Simulation summary

Calculations on C14 Mn<sub>2</sub>Sc [P6<sub>3</sub>/mmc] (no spin) with r2SCAN yield a volume of 13.6 Å³ per atom.
Calculations on AuBO3 [R-3] with r2SCAN+rVV10 yield an energy of formation of -1.23 eV per atom.
Calculations on KSr2AsCl2 [P-6m2] with PBEsol (remark: doubtful) yield a static permittivity of 13.0.
Calculations on a 2D sheet of BiAuAsCl [R3m] (2 layers) with PBE+D3(BJ) yield a cleavage energy of 0.55 J/m².
With r2SCAN, we obtain for Sn<sub>2</sub>Cu<sub>2</sub>Ba [C2/m] a net moment of 0.00 μB per atom.
With r2SCAN, we obtain for PtKF<sub>6</sub> [R-3] a volume of 14.3 Å³ per atom.
With CHGNet 0.3.0 (machine-learned potential), we obtain for nickeline (NiAs) [P63/mmc] (+1.5% uniaxial strain along [0001], other dimensions held) a lowest optical phonon at the zone centre (negative if imaginary) of -44.21 cm⁻¹.
With r2SCAN+rVV10, we obtain for KBr<sub>2</sub>Cl [Pnma] a volume of 30.0 Å³ per atom.
Calculations on VCrFeO<sub>7</sub> [P1] with r2SCAN+U yield a density of 3.33 g/cm³ and an energy above competing phases of 19 meV/atom.
With PBE, we obtain for the IrTiO<sub>4</sub> (010) surface [Cmmm] (13.1 Å film) a mean distance to the nearest neighbour of 1.952 Å, a distance between the film's outermost nuclei of 12.38 Å and a shortest distance between two atoms of 1.819 Å.
With r2SCAN, we obtain for InGaBN<sub>3</sub> [P3m1] a hole mass (harmonic mean over directions) of 0.447 m_e.
Calculations on WO<sub>2</sub>Br<sub>2</sub> [Fmm2] with the Bethe-Salpeter equation (on r2SCAN's bands) yield a binding energy of the lowest singlet exciton by the Bethe-Salpeter equation of 0.598 eV, a height of the first bright exciton above the lowest singlet of 372 meV, a total oscillator strength of the first bright exciton of 0.12 per nm³, a best-polarised oscillator strength of the first bright exciton of 0.4 per nm³ and a height of the lowest singlet exciton above the lowest triplet of 313.2 meV.
With MACE-MPA-0 (machine-learned potential), we obtain for CoAgAl3 [P3m1] a bulk modulus of 122 GPa.
Calculations on CaF2 [Fm-3m] (at 20 GPa) with PBEsol (remark: without LO-TO splitting) yield a top optical phonon of 411 cm⁻¹. Experiment gives CaF2 (fluorite, Fm-3m) at ambient pressure a highest zone-centre phonon of 323 cm⁻¹ (single crystal, 300 K, Raman spectroscopy).
With r2SCAN, we obtain for the Nb<sub>3</sub>Sb<sub>4</sub>Te<sub>3</sub> (411) surface [Im-3m] a surface energy of 0.85 J/m².
Calculations on W<sub>2</sub>TaMo [P4/mmm] with EAM (force field) yield a lowest optical phonon at the zone centre (negative if imaginary) of 125.3 cm⁻¹.
Calculations on LuIr(BO3)2 [R-3] with HSE06 yield a calculated least direct gap of 4.11 eV.
With r2SCAN, we obtain for La2Fe2Ge2N [C2/m] a density of 6.86 g/cm³, an energy above competing phases of 1 meV/atom, a cohesive energy of 5.03 eV/atom and a states at Fermi level of 0.37 per eV per atom.
Calculations on CsFe(SO4)2 [P-3] with r2SCANh yield a calculated least direct gap of 3.29 eV and a density of 3.44 g/cm³.
With r2SCAN+rVV10, we obtain for Hg<sub>3</sub>K<sub>2</sub>Ge<sub>2</sub>Te<sub>8</sub> [C2] a calculated band gap of 0.65 eV.
Calculations on Rb3Co2O5 [P21/m] with r2SCAN+U (remark: the magnetic order is undecided) yield a magnetisation of 0.06 T and a lead of parallel spins over the best other order of -290 meV per magnetic atom.
Calculations on VRuCN [P6<sub>3</sub>mc] with revTPSS yield a density of states within about 0.2 eV of the Fermi level of 0.660 states/eV per atom.
Calculations on double perovskite CrCa<sub>2</sub>SbO<sub>6</sub> with r2SCAN+U+rVV10 yield a net moment of 0.30 μB per atom. Experiment gives it a saturation moment per atom of 0.236 μB (powder, 5 K, magnetometry).
Calculations on V<sub>6</sub>Al<sub>2</sub>O<sub>9</sub> [C2/m] with r2SCAN+U yield a calculated band gap of 1.69 eV.
Calculations on PdCs<sub>2</sub>Cl<sub>4</sub> [P4/mmm] with an independent-particle absorption spectrum (r2SCAN+rVV10, shifted to HSE06's gap) yield a birefringence at 589 nm of 0.173, a refractive index at 589 nm of 1.72 and a calculated height of the onset of absorption above the band gap of 1.16 eV. As measured, PdCs2Cl4 (phase not stated) has a refractive index of 1.556 (least principal value).
Calculations on Zr<sub>2</sub>HfN<sub>3</sub> [I4/mmm] (wavelength: 633, thickness: 10) with r2SCAN, from the optical spectrum yield a plasma energy of the free electrons of 7.34 eV.
With PBEsol, we obtain for AlScBi<sub>2</sub>O<sub>6</sub> [P4/mmm] (remark: doubtful) a hole mass (harmonic mean over directions) of 1.498 m_e.
With r2SCAN, we obtain for Al<sub>3</sub>CuPd<sub>2</sub> [P-3m1] a volume of 13.8 Å³ per atom.
Calculations on hexagonal diamond Si [P6<sub>3</sub>/mmc] (+3% biaxial strain in the (10-10) plane) with r2SCAN yield an energy relative to the unstrained cell of 24.59 meV/atom and a mean in-plane stress, positive in tension of 6.235 GPa.
Calculations on TeICl [P21/m] with r2SCAN yield a field gradient Vzz at I of 102.45 10²¹ V/m², an asymmetry η of the gradient at I of 0.03 and a frequency of ¹²⁷I's highest NQR line of 511.2 MHz.
Calculations on Ga<sub>3</sub>Rh [Cmcm] with r2SCAN yield a density of 8.31 g/cm³, an energy above competing phases of 0 meV/atom, a cohesive energy of 3.94 eV/atom and a states at Fermi level of 0.30 per eV per atom.
With r2SCAN, we obtain for Al<sub>4</sub>Zn<sub>2</sub>TiHf [P4/mmm] a resistivity at 300 K of 7.2 μΩ cm.